First-principles data

formula	symmetry	case	theory	remark	atomic volume [A^3/atom]	observed
monoclinic Rb<sub>2</sub>InP<sub>2</sub>S<sub>7</sub>	C2/m	-	r2SCAN+rVV10	-	26.7	-
RbFeMo2O8	P-3	-	DFT-PBEsol	not the ground state	17.4	-
Pd2Au3Bi4	C2/m	-	DFT (r2SCAN)	-	23.2	-
Na3FeB4O9	P21/m	-	r2SCAN+U	-	10.8	-
cubic Na<sub>2</sub>CuTlF<sub>6</sub>	Fm-3m	-	DFT-PBEsol	-	15.5	-
Sc2Te2.688Se0.312	Fddd	random alloy	r2SCAN+rVV10	-	29.1	-
orthorhombic Y<sub>3</sub>RhC<sub>4</sub>	Immm	-	DFT (r2SCAN)	-	13.9	-
monoclinic Y<sub>6</sub>InTe<sub>5</sub>	C2/m	-	r2SCAN+rVV10	-	29.2	-
hexagonal CaLaPt<sub>2</sub>Ni<sub>6</sub>B<sub>2</sub>	P6/mmm	-2% isotropic strain within the (0001) plane	PET-OMat-S (machine-learned potential)	-	13.4	-
Ir2Rh	I4/mmm	-	MACE-MPA-0 (machine-learned potential)	-	14.3	-
CaMnO3	Cmcm	-	DFT (r2SCAN)	-	10.2	-
orthorhombic AgCuHgGeSe<sub>4</sub>	Ama2	-	DFT (r2SCAN)	-	25.1	-
tetragonal Cs<sub>2</sub>HgSnSe<sub>4</sub>	I-42m	-	r2SCAN+rVV10	-	32.9	-
corundum-type V<sub>2</sub>O<sub>3</sub>	R-3c	-	DFT (r2SCAN)	-	9.9	volume = 9.88 Å³/atom (diffraction)
orthorhombic ZnGaPO	Pca2<sub>1</sub>	-	DFT (r2SCAN)	-	15.6	-
orthorhombic Sr<sub>5</sub>Ge<sub>2</sub>Te<sub>2</sub>	Cmce	-	r2SCAN+rVV10	-	32.6	-